Simulation summary

Formula	Symmetry	Case	Functional	Result	experiment
ordered inverse spinel magnesium gallate	P4122, #91	spin-paired calculation	r2SCAN+U	E_form -2.48 eV/atom	-
trigonal Cl4 I2 La6 Sn3	P-3m1, #164	-	r2SCAN+rVV10	E_form -1.78 eV/atom	-
orthorhombic Ca2 Cd1 Sb2	Cmc21, #36	-	r2SCAN+rVV10	static εr 22.4	-
hexagonal molybdenum tetraboride (MoB4)	P63/mmc, #194	-	DFT-r2SCAN	atomic volume 8.2 Å³/atom	-
rhombohedral hafnium disulfide (HfS2)	R-3m, #166	temperature: 600, doping: 21	scattering in proportion to the density of states in r2SCAN with spin-orbit coupling	n-type Seebeck coefficient S (n = 10²¹ cm⁻³, T = 600 K, τ⁻¹ ∝ DOS) -51 μV/K; thermoelectric power for 10²¹ holes/cm³ at 600 K assuming a relaxation time inversely proportional to the density of states 77 μV/K	-
rhombohedral Ba7 O21 Sn6 Ti1	R-3, #148	-	a calculation of effective masses (r2SCAN on HSE06's structure, without spin-orbit coupling)	depth of the highest opposite-spin valence state below the valence band maximum 0.00 eV	-
monoclinic gallium(II) sulfide (GaS)	C2/m, #12	-	DFT-r2SCAN	high-frequency dielectric constant 5.83	GaS (hexagonal, P63/mmc): electronic permittivity 6.7 (in the basal plane)
tetragonal Cu1 P1 S3	P42/mnm, #136	-	DFT-HSE06	calculated energy gap 2.24 eV	band gap 2.2 eV (298 K, UV-vis diffuse reflectance)